crystal & space group & system & theory & result & experiment \\
\hline
zinc tin nitride & #26 & temperature: 300, grain: 20 & Boltzmann equation in r2SCAN & average lattice thermal conductivity at 300 K from the Boltzmann transport equation with r2SCAN 53.64 W m-1 K-1; lattice contribution to the thermal conductivity along the least conducting axis at 300 K, calculated by solving the BTE with the r²SCAN functional 47.32 W m-1 K-1; ratio of largest to smallest principal lattice thermal conductivity at 300 K from the phonon Boltzmann equation at the r²SCAN level 1.31; mean phonon Γ/ω at 300 K (r2SCAN BTE) 0.40 %; ratio of coherence conductivity κ$_{c}$ to total lattice thermal conductivity κ$_{L}$ at 300 K (BTE with the r2SCAN functional) 0.00 %; r2SCAN orientationally averaged lattice thermal conductivity κ$_{lat}$ for 20 nm grains at 300 K 9 W m-1 K-1 & - \\
BaAgRhF$_{6}$ & #149 & - & DFT (r2SCAN) & compression modulus 53 GPa & - \\
LaBS3 & C2/m & - & hybrid DFT (HSE06) & theoretical band gap 2.85 eV & LaBS3 (Pna21): band gap = 3.18 eV \\
RbAg$_{2}$CuSe$_{2}$ & #58 & - & r2SCAN+rVV10 shifted to the HSE06 gap & theoretical absorption threshold measured from the band-gap energy 0.60 eV; E$_{onset}$ (direct absorption, α = 10/μm) 2.14 eV; α$_{dir}$(589 nm) 8.5 per μm; theoretical maximum power conversion efficiency of a 0.5 μm thick solar cell from direct absorption 15.0 % & - \\